Simulation summary

crystal  symmetry  system  functional  remark  result  measured
orthorhombic lithium indium diselenide  -  In_Li  HSE06  further charges may be stable  ε(2+/+) − E_v 2.00 eV; E_c − ε(2+/+) 0.65 eV; ε(+/0) − E_v 2.04 eV; E_c − ε(+/0) 0.61 eV  -
hexagonal Nb2Cs3Cl9  #194  -  r2SCAN+rVV10  -  largest atomic magnetic moment 0.55 μ_B; saturation magnetisation μ_0M_s 0.00 T; energy of the lowest non-ferromagnetic order relative to the ferromagnetic state -5 meV per magnetic atom  -
rhombohedral InMg3Ca2  #166  -  r²SCAN  -  G-modulus 24.8 GPa; Young modulus 60.3 GPa; Poisson's coefficient ν 0.22; density 2.73 g/cm3; B 35.5 GPa; universal elastic anisotropy (A_U) 0.28  -
1L SnS/RuO2(110) interface  -  -  r2SCAN+rVV10  the sheet didn't stay whole  work of adhesion W_adh for rigid separation 1.73 J/m²; vertical distance between the monolayer and the surface 1.60 Å; WF of the contact 5.48 eV; vacuum level with the sheet relative to that without it -1.20 eV  -
gamma-copper(I) iodide  -  -  HSE06  -  hole density-of-states effective mass (HSE06) 0.99 mₑ; valence band complexity factor N_v*K* from HSE06 2.0; smallest principal hole effective mass (HSE06) 0.62 mₑ; maximum effective mass of holes over all directions with the HSE06 hybrid functional 0.62 mₑ; smallest HSE06-calculated vertical energy distance from the hole band to the next band near the VB edge 0.00 eV; assured N_v*K* for holes (HSE06) 2.0  -
cubic InPdPtZr  #216  -  SevenNet-0 (machine-learned potential)  -  mean atomic volume 18.4 Å^3/atom  -
PbSnI4  C2/m  -  HSE06  -  computed bandgap energy 2.55 eV  -
Im-3m Nb(110) on Fm-3m LaP(100)  -  -  r2SCAN+rVV10  -  minimum atom–atom distance between film and substrate 2.51 Å; interfacial dipole energy 1.32 eV  -
TlGaOSe  Pca21  -  r2SCAN+rVV10  -  energy above hull (E_hull) 59 meV/atom; E_coh per atom 3.90 eV/atom; density 6.98 g/cm3; formation energy per atom including spin-orbit coupling -1.139 eV/atom  -
cubic InZn4Mg  #216  -  r²SCAN  -  K_0 69 GPa  -
orthorhombic Al2Au4Y3  #38  -  r²SCAN  -  formation energy -0.88 eV/atom  -
monoclinic CuMg2Ca8  #12  -  r²SCAN  -  interband part of Im ε(ω) at a photon energy of 0.5 eV 79; interband part of Im ε(ω) at a photon energy of 0.75 eV 34; interband part of Im ε(ω) at a photon energy of 1 eV 20; interband part of Im ε(ω) at a photon energy of 1.25 eV 13; interband part of Im ε(ω) at a photon energy of 1.5 eV 7.5; interband part of Im ε(ω) at a photon energy of 2 eV 4.9  -
V5ReRu4  P4/mmm  -  r²SCAN  -  K_0 276 GPa  -
Mg2Ga2Se2S3  P-3m1  -  r2SCAN+rVV10  -  K_0 43 GPa  -
Cr3Ni12Zn  P4/mmm  -  r²SCAN  -  saturation magnetisation μ_0M_s 0.33 T; spin polarisation at the Fermi level 87 %  -
cubic ordered InSb0.125As0.875  #216  S_As  a hydrogen-like model (on r2SCAN+rVV10's band mass)  a hydrogen-like estimate  E_C − E_D (HSE06) 0.00 eV; HSE06 trap depth of the deepest defect level, relative to the nearest band edge 0.00 eV  -
tetragonal Cu2SrO4  #88  (0 0 1) facet, outermost layer half a layer of Cu, subsurface 2 O  r²SCAN  -  mean tensile surface stress (τ_11 + τ_22)/2 0.2 N/m  -
rhombohedral lanthanum aluminate  #167  [1-100], [11-20] shear strain component = +0.75%  PBEsol  doubtful: the cell may not be fully relaxed  lowest Γ-point phonon frequency excluding acoustic modes (imaginary reported as negative) 22.27 cm^-1  -
Cs2Ag2HfS4  C222  -  r2SCAN+rVV10  -  electron effective mass 0.52 mₑ  -
tetragonal Ga2NbTi  #123  -  PET-OMAD-S (machine-learned potential)  without LO-TO splitting  top zone-centre optical mode 279 cm^-1  -
SrBi2O4(100) (C2/m) grown on BN(100) (F-43m), lattice match 2  -  -  r2SCAN+rVV10 with HSE06 band edges  -  VBO (SrBi2O4 relative to BN) -1.65 eV; CBO (SrBi2O4 relative to BN) -3.91 eV  -
orthorhombic BeCd2O3  #36  Cl_O, site 8b, x/a = 0.14, y/b = 0.19, z/c = 0.55  r2SCAN with HSE06 band edges  further charges may be stable  ε(+/0) − E_v 2.12 eV; E_c − ε(+/0) 0.03 eV  -
tetragonal GaRhSr  #129  under biaxial strain of -1.5% in the (001) plane  r²SCAN  -  mean atomic volume 23.7 Å^3/atom  -
monoclinic zirconium tungstate  #15  -  G₀W₀@r2SCAN  -  onset of fast impact ionization (II) by conduction electrons in one-shot GW 8.97 eV; computed E_g (G0W0, as used in the ionization rates) 5.48 eV; onset of fast hole impact ionization (II) in one-shot GW 17.1 eV; G0W0 electron lifetime at 15 eV above the CBM 1.25 fs  ZrW2O8 (P213): band gap = 4.0 eV